Q: What does hybrid DFT (HSE06) give for KMoO8P2 [P2_1/c]?
A: The sizes of the largest moments within atomic spheres (Mo) is 0.42 μB.

Q: What does r2SCAN+rVV10 give for C5H14AsF3O2P2 [P-1]?
A: The nearest neighbours (C–H) is 1.09 Å, the nearest neighbours (P–O) is 1.51 Å and the nearest neighbours (As–F) is 1.76 Å.

Task: estimate the hybrid DFT (HSE06) result for orthorhombic tungsten monoboride (under uniaxial strain of +1.2% in the [010] direction).
Answer: lowest optical phonon at the zone centre (negative if imaginary) 150.5 cm⁻¹

Q: What does DFT (r2SCAN) give for GdPt2Sn [P63/mmc]?
A: The site moments (Gd) is 7.06 μB and the site moments (Pt) is -0.03 μB.

Q: What does hybrid DFT (HSE06) give for a C-for-As substitution (CAs) in Zn2Cu2Ca3As4 [P-3m1] (Wyckoff position 2d (1/3, 2/3, 0.39))?
A: The transition level above valence band (0/-1) is 0.00 eV and the transition level below conduction band (0/-1) is 0.67 eV.

Q: What does r2SCAN with HSE06's shift give for glassy B0.566C0.145N0.289:H (24 at.% H, ρ = 2.698 g/cm³) (remark: a learned potential made the glass; this method failed a lab check: refractive index)?
A: The refractive index at 633 nm is 2.595.

Q: What does PET-MAD-S 1.6 (machine-learned potential) give for Ag2HgGeSe2Te2 [Fmm2] (-1.5% uniaxial strain along [100]) (remark: without LO-TO splitting)?
A: The highest zone-center phonon frequency is 236 cm⁻¹.

Task: estimate the DFT (r2SCAN) result for LiNaTe [Pnma].
Answer: electronic permittivity by r2SCAN 4.91

Task: estimate the DFT (r2SCAN) result for Hf6Co16Si7 [Fm-3m].
Answer: bulk modulus 207 GPa

Q: What does vdW-DF3-opt2 give for AgGaSe2 (silver gallium selenide) [P-4m2]?
A: The volume is 25.0 Å³ per atom.
Experiment gives AgGaSe2 (I-42d) a volume of 24.26 Å³/atom (diffraction).

Q: What does r2SCAN+rVV10 give for Bi2SrSe4 [R-3m]?
A: The rms displacement along one axis at 298 K (Sr) is 0.101 Å, the rms displacement along one axis at 298 K (Bi) is 0.114 Å and the rms displacement along one axis at 298 K (Se) is 0.105 Å.

Q: What does r2SCAN+U give for CuNa4PoO6 [C2/c]?
A: The energy above hull is 0.0 meV/atom, the density is 5.17 g/cm³ and the formation energy with spin-orbit coupling is -1.403 eV/atom.

Task: estimate the RPA@r2SCAN result for HfTeH2 [R3m] (remark: doubtful: it includes the strain energy of another functional's geometry).
Answer: formation energy -0.54 eV per atom

Q: What does r2SCAN with HSE06 band edges give for O vacancy in Ca2LaNbO6 [R3] (site 9b at 0.07 0.67 0.28) (remark: further charges may be stable)?
A: The zero phonon line (hole capture at charge +1) is 3.50 eV, the mean phonon energy (hole capture at charge +1) is 52 meV and the emission peak if radiative (hole capture at charge +1) is 2.34 eV.

Q: What does SevenNet-0 (machine-learned potential) give for V3Ta2 [Fmmm]?
A: The volume is 15.4 Å³ per atom.

Q: What does DFT (r2SCAN) give for NbTa4S8 [P6_3/mmc]?
A: The states at the Fermi level per eV per atom of its element (Ta 5d) is 0.49, the states at the Fermi level per eV per atom of its element (Nb 4d) is 0.71 and the states at the Fermi level per eV per atom of its element (S 3p) is 0.081.

Task: estimate the DFT (r2SCAN) result for HfZrGe2 [Pmc21].
Answer: states at the Fermi level per eV per atom of its element (Hf 5d) 0.25, states at the Fermi level per eV per atom of its element (Zr 4d) 0.28, states at the Fermi level per eV per atom of its element (Ge 4s) 0.008 and states at the Fermi level per eV per atom of its element (Ge 4p) 0.048

Q: What does r2SCAN+rVV10 give for CuFr2AsBr6 [Fm-3m]?
A: The formation energy is -1.10 eV per atom.

Task: estimate the r2SCAN+U result for VScLiO4 [Imma].
Answer: hole mass (along a) 1.6 m_e

Q: What does DFT (r2SCAN) give for Cd3Zr5 [P4/mmm]?
A: The width of hyperbolic range is 0.00 eV and the mean interband ε2 from 800 to 2500 nm is 37.

Task: estimate the r2SCAN+U result for Cu5Na2Si4O14 [P-1].
Answer: net magnetic moment 0.00 μB per atom

Task: estimate the r2SCAN with spin–orbit coupling result for electrons in kalsilite (AlKSiO4) [P6_3].
Answer: Seebeck coefficient at 600 K (doping 1e+18 per cm³) -494 μV/K, Seebeck coefficient at 600 K (doping 1e+19 per cm³) -298 μV/K and Seebeck coefficient at 600 K (doping 1e+20 per cm³) -125 μV/K

Task: estimate the PBE0-1/3 result for MoW2Te6 [P-6m2].
Answer: calculated band gap 2.32 eV

Task: estimate the r2SCAN+U result for FrNbV2O8 [P-3m1].
Answer: nearest neighbours (V–O) 1.61 Å, nearest neighbours (Nb–O) 1.97 Å and nearest neighbours (Fr–O) 3.36 Å

Task: estimate the DFT (r2SCAN) result for Zn2Au2MgCa [P-3m1] (remark: metallic, and in good metals electrons carry most of the heat).
Answer: bulk over shear modulus 2.35, longitudinal sound speed 3.59 km/s, transverse sound speed 1.87 km/s, mean sound speed 2.09 km/s, Debye temperature 231 K and minimum lattice thermal conductivity 0.56 W/(m K)

Task: estimate the MACE-MPA-0 (machine-learned potential) result for TiNi2Al [Fm-3m] (remark: without LO-TO splitting).
Answer: highest zone-center phonon frequency 289 cm⁻¹

Q: What does DFT (r2SCAN) give for KBH4 (potassium borohydride) [P4_2/nmc]?
A: The elastic constant (C11) is 31.2 GPa, the elastic constant (C12) is 13.2 GPa, the elastic constant (C13) is 4.7 GPa, the elastic constant (C33) is 41.3 GPa, the elastic constant (C44) is 6.2 GPa and the elastic constant (C66) is 16.0 GPa.

Task: estimate the vdW-DF2 result for Ca3BiBrCl2 [P4/mmm].
Answer: lowest optical phonon at the zone centre (negative if imaginary) -26.14 cm⁻¹

Q: What does DFT (r2SCAN) give for a (10-11) slab of Co11Y3B4 [P6/mmm] (YCo3B-terminated, with Co beneath)?
A: The work function is 3.62 eV.

Q: What does DFT (r2SCAN) give for Ba2BeH6 [P-3m1]?
A: The energy above hull is 97 meV/atom, the cohesive energy is 2.90 eV/atom and the density is 4.33 g/cm³.

Task: estimate the DFT (r2SCAN) result for In4Pt3PdSr2 [P-4m2].
Answer: mean Bader charge (Sr) 1.46 e, mean Bader charge (Pd) -0.73 e, mean Bader charge (Pt) -1.36 e and mean Bader charge (In) 0.47 e

Task: estimate the DFT (r2SCAN) result for NaNpO6As [P-1].
Answer: volume 15.7 Å³ per atom